First-principles data

| formula | space group | system | experiment | theory | remark | result |
|---|---|---|---|---|---|---|
| SrNbV2O8 | P-3m1 | - | - | r2SCAN+U | - | calculated band gap E_g 0.00 eV |
| langasite-type BNGS | - | - | - | DFT-r2SCAN | - | K_0 99 GPa |
| NaRe2O2F6 | C2/m | - | - | DFT-r2SCAN | - | EFG tensor eigenvalue V_zz for Na 0.88 ×10²¹ V/m²; asymmetry parameter of the electric field gradient at Na 0.60; Na quadrupolar coupling magnitude 2.22 MHz; highest nuclear quadrupole resonance frequency of sodium 1.17 MHz; EFG tensor eigenvalue V_zz for Re -56.0 ×10²¹ V/m²; asymmetry parameter of the electric field gradient at Re 0.13 |
| MgIrIn2 | Cmcm | - | - | DFT-r2SCAN | - | L* (CIELAB colour) 77; a* (CIELAB colour) 0.00; CIE 1976 b* coordinate 5; C*_ab 5 |
| Sc6MnCo5 | Immm | - | - | DFT-r2SCAN | - | plasma energy 4.19 eV; v_F,rms 5.38 ×10⁵ m/s; figure of merit ρ_0λ 16.0 ×10⁻¹⁶ Ω m²; smallest intraband plasma frequency 4.02 eV; maximum plasma energy ħω_p 4.41 eV; resistivity–mean free path product along the best axis 14.4 ×10⁻¹⁶ Ω m² |
| P63/mmc ZrNi3(10-10) on Fm-3m TaN(100) | - | - | - | r2SCAN+rVV10 | - | ideal work of separation 3.23 J m-2; closest atomic contact across the interface 1.97 Å; work function of ZrNi3 minus that of TaN 1.73 eV |
| Al0.625Ga0.375As0.5P0.375Sb0.125/ZnS0.3125Se0.5625Te0.125 on GaAs(110) | - | - | - | HSE06+SOC | this method failed a lab check: barrier for electrons | conduction band discontinuity ΔE_c (positive if higher in ZnS0.3125Se0.5625Te0.125) -0.212 eV |
| tetragonal copper manganese arsenide | - | - | - | DFT-r2SCAN | - | C_abs/V of a small sphere in water (400–700 nm) 12 μm²/μm³; C_abs/V of a small sphere in water (700–1350 nm) 3.3 μm²/μm³ |
| AgBi4F13 | I-4 | Bi interstitial (Bi_{i}), in the growth that favours it most | - | r2SCAN with HSE06 band edges | further charges may be stable | ΔE_f(q = +3) with the Fermi energy at the VBM -4.01 eV; ΔE_f(q = +2) with the Fermi energy at the VBM -0.95 eV; ΔE_f(q = +1) with the Fermi energy at the VBM 2.25 eV; ΔE_f(q = 0) with the Fermi energy at the VBM 6.34 eV; ΔE_f(q = -1) with the Fermi energy at the VBM 9.96 eV; ΔE_f(q = -2) with the Fermi energy at the VBM 14.05 eV |
| ScZr2S | P4_2/n | - | - | DFT-r2SCAN | - | theoretical density 5.59 g/cm³; decomposition energy (negative if stable) 116 meV per atom; cohesive energy of the solid 5.54 eV/atom; total density of states (TDOS) at E_F 0.71 per eV per atom |
| CsNa2BS3 | Pmmn | - | - | r2SCAN+rVV10 shifted to the HSE06 gap | - | n(0) 1.91; optical permittivity ε_opt 3.65; optical constant n at 589 nm 1.97; long-wavelength birefringence 0.189; birefringence (λ = 589 nm) 0.221; Abbe no. 21 |
| Na5EuTaP4 | Cc | - | - | DFT-r2SCAN | - | cell volume per atom 24.5 Å³ per atom |
| Ruddlesden-Popper Sr2TiO4 | I4/mmm | - | volume 13.58 Å³/atom (diffraction) | vdW-DF3-opt2 | - | cell volume per atom 13.5 Å³ per atom |
| C18H15ClN2O2S | P-1 | - | - | r2SCAN+rVV10 | - | m_h* (2° from c) 2.3 m_0; hole effective mass m_h* at 13° from the (100) normal 35 m_0 |
| Co5Al4Si | P4/mmm | - | - | DFT-r2SCAN | - | cell volume per atom 11.1 Å³ per atom |
| dinickel boride–gallium nitride (10-10) interface | - | - | - | DFT-r2SCAN | - | interface energy per unit area 1.80 J m-2 |
| K2PmDySe4 | P2/m | - | - | r2SCAN+rVV10 | - | formation energy -2.05 eV/atom |
| ZrRhCuGa | F-43m | - | - | DFT-r2SCAN | - | plasma energy 4.22 eV; v_F,rms 4.06 ×10⁵ m/s; figure of merit ρ_0λ 11.4 ×10⁻¹⁶ Ω m² |
| Y3MgCuAu2In2 | Amm2 | - | - | DFT-r2SCAN | - | Fermi-level DOS projected onto Y 4d orbitals (per eV per Y atom) 0.85; Fermi-level DOS projected onto Cu 3d orbitals (per eV per Cu atom) 0.059; Fermi-level DOS projected onto Au 5d orbitals (per eV per Au atom) 0.062; Fermi-level DOS projected onto In 5s orbitals (per eV per In atom) 0.037; Fermi-level DOS projected onto In 5p orbitals (per eV per In atom) 0.47 |
| yttrium orthosilicate (10-1) on top of barium trisulfide (100) | - | - | - | r2SCAN+rVV10 with HSE06 band edges | - | valence band discontinuity ΔE_v (positive if higher in Y2SiO5) -2.47 eV; conduction band discontinuity ΔE_c (positive if higher in Y2SiO5) 1.64 eV |
| W2Mo2Al3Pt | Cmm2 | - | - | DFT-r2SCAN | - | formation energy -0.17 eV/atom |
| CsY(SeO4)2 | P-3m1 | O vacancy | - | DD-RSH-CAM | further charges may be stable; The perfect crystal gains by a distortion that a defect or a carrier set off in another calculation, so it is probably unstable at 0 K, and these numbers are for the undistorted form | (+1/0) defect level above the top of the valence band 2.98 eV; (+1/0) defect level below the bottom of the conduction band 6.53 eV |
| SrSnP2O8 | C2/m | - | - | DFT-PBEsol | - | lowest q = 0 optical phonon frequency ν_opt (minus sign if imaginary) -37.62 cm^-1; ⟨ε_∞⟩ 2.987; static refractive index n(0) averaged over directions 1.728 |
| ScHf2Ni4Si4 | Immm | - | - | DFT-r2SCAN | - | ε_2 at 0.5 eV excluding the intraband (Drude) term 31; ε_2 at 0.75 eV excluding the intraband (Drude) term 25; ε_2 at 1 eV excluding the intraband (Drude) term 22; ε_2 at 1.25 eV excluding the intraband (Drude) term 24; ε_2 at 1.5 eV excluding the intraband (Drude) term 22; ε_2 at 2 eV excluding the intraband (Drude) term 20 |